MgRbSb [P4/nmm], temperature: 300 by PET-MAD, anharmonic (SCPH), at 300 K, on a structure that the potential relaxed and DFT didn't -> SCPH atomic volume at 300 K using a machine learning interatomic potential 34.48 A^3/atom, SCPH vibrational entropy S_vib at 300 K (MLIP) 126.3 J/(mol K)
LiAgBr2 [R-3m], temperature: 300 by PET-OMAD, anharmonic (SCPH), at 300 K (on a structure that the potential relaxed and DFT didn't) -> SCPH atomic volume at 300 K using a machine learning interatomic potential 22.28 A^3/atom, SCPH vibrational entropy S_vib at 300 K (MLIP) 178.0 J/(mol K)
Ca3GeO [P-62c], temperature: 300 by PET-OMat, anharmonic (SCPH), at 300 K, on a structure that the potential relaxed and DFT didn't -> SCPH atomic volume at 300 K using a machine learning interatomic potential 21.91 A^3/atom, SCPH vibrational entropy S_vib at 300 K (MLIP) 156.0 J/(mol K); vs experiment: Ca3GeO (Pm-3m): volume = 21.14 Å³/atom (diffraction)
LiSe2Y [R-3m], temperature: 300 by PET-OMAD, anharmonic (SCPH), at 300 K (on a structure that the potential relaxed and DFT didn't) -> SCPH atomic volume at 300 K using a machine learning interatomic potential 22.73 A^3/atom, SCPH vibrational entropy S_vib at 300 K (MLIP) 140.4 J/(mol K)
NaPaO3 [Im-3], temperature: 300 by PET-MAD, anharmonic (SCPH), at 300 K (on a structure that the potential relaxed and DFT didn't) -> SCPH atomic volume at 300 K using a machine learning interatomic potential 14.75 A^3/atom, SCPH vibrational entropy S_vib at 300 K (MLIP) 128.5 J/(mol K)
Ag2Br6CaCd [R-3], temperature: 300 by PET-OMAD, anharmonic (SCPH), at 300 K (on a structure that the potential relaxed and DFT didn't) -> SCPH atomic volume at 300 K using a machine learning interatomic potential 28.20 A^3/atom, SCPH vibrational entropy S_vib at 300 K (MLIP) 488 J/(mol K)
Cd4KP3 [R-3m], temperature: 300 by PET-OMAD, anharmonic (SCPH), at 300 K (on a structure that the potential relaxed and DFT didn't) -> SCPH atomic volume at 300 K using a machine learning interatomic potential 24.23 A^3/atom, SCPH vibrational entropy S_vib at 300 K (MLIP) 320.8 J/(mol K); vs experiment: volume = 24.20 Å³/atom (200 K, diffraction)
CuScSe2 [P3m1], temperature: 300 by PET-MAD, anharmonic (SCPH), at 300 K, on a structure that the potential relaxed and DFT didn't -> SCPH atomic volume at 300 K using a machine learning interatomic potential 21.18 A^3/atom, SCPH vibrational entropy S_vib at 300 K (MLIP) 143.2 J/(mol K)
AgCaSb [P63mc], temperature: 300 by PET-OMAD, anharmonic (SCPH), at 300 K (on a structure that the potential relaxed and DFT didn't) -> SCPH atomic volume at 300 K using a machine learning interatomic potential 24.43 A^3/atom, SCPH vibrational entropy S_vib at 300 K (MLIP) 124.8 J/(mol K); vs experiment: AgCaSb (Pnma): volume = 24.75 Å³/atom (diffraction)
AsTiV [I4/mmm], temperature: 300 by PET-MAD, anharmonic (SCPH), at 300 K, on a structure that the potential relaxed and DFT didn't -> SCPH atomic volume at 300 K using a machine learning interatomic potential 14.97 A^3/atom, SCPH vibrational entropy S_vib at 300 K (MLIP) 80.1 J/(mol K)
PbCl2 [Fm-3m], temperature: 300 by PET-OMAD, anharmonic (SCPH), at 300 K (on a structure that the potential relaxed and DFT didn't) -> SCPH atomic volume at 300 K using a machine learning interatomic potential 28.47 A^3/atom, SCPH vibrational entropy S_vib at 300 K (MLIP) 135.3 J/(mol K); vs experiment: PbCl2 (Pnma): volume = 25.91 Å³/atom (diffraction); PbCl2 (orthorhombic, Pnma): standard entropy = 136 J/(mol K)
PoSnTh2 [R-3m], temperature: 300 by PET-MAD, anharmonic (SCPH), at 300 K, on a structure that the potential relaxed and DFT didn't -> SCPH atomic volume at 300 K using a machine learning interatomic potential 33.75 A^3/atom, SCPH vibrational entropy S_vib at 300 K (MLIP) 190.8 J/(mol K)
NpSe5U [P42mc], temperature: 300 by PET-OMat, anharmonic (SCPH), at 300 K, on a structure that the potential relaxed and DFT didn't -> SCPH atomic volume at 300 K using a machine learning interatomic potential 23.39 A^3/atom, SCPH vibrational entropy S_vib at 300 K (MLIP) 298.2 J/(mol K)